{"compound": "MgMnFeF6", "space_group": "C2/m", "system": "element: Mn", "method": "r2SCAN+U+V (U and V by linear response)", "highest r2SCAN+U+V on-site magnetic moment [μB]": 4.27}
{"compound": "sodium palladium sulfide (Na2PdS2)", "space_group": "Cmc21, No. 36", "method": "DFT-r2SCAN", "magnetic moment [Bohr magnetons per atom]": 0.00}
{"compound": "strontium nickel boride (SrNi2B2)", "space_group": "Cmcm, No. 63", "method": "DFT-r2SCAN", "E_f [eV/atom]": -0.39}
{"compound": "zinc blende cadmium telluride", "space_group": "F-43m, No. 216", "method": "DFT-PBEsol", "νH": 0.348, "isotropic aggregate VP [km s⁻¹]": 3.213, "aggregate shear-wave velocity VS [km s⁻¹]": 1.552, "Debye temperature from elastic constants [K]": 160.0, "expt.": "Poisson's ratio = 0.4, longitudinal speed of sound = 3.4 km/s (zincblende, 300 K), transverse speed of sound = 1.7 km/s (zincblende, 300 K), Debye temperature = 158 K (from elastic constants, from measured elastic constants)"}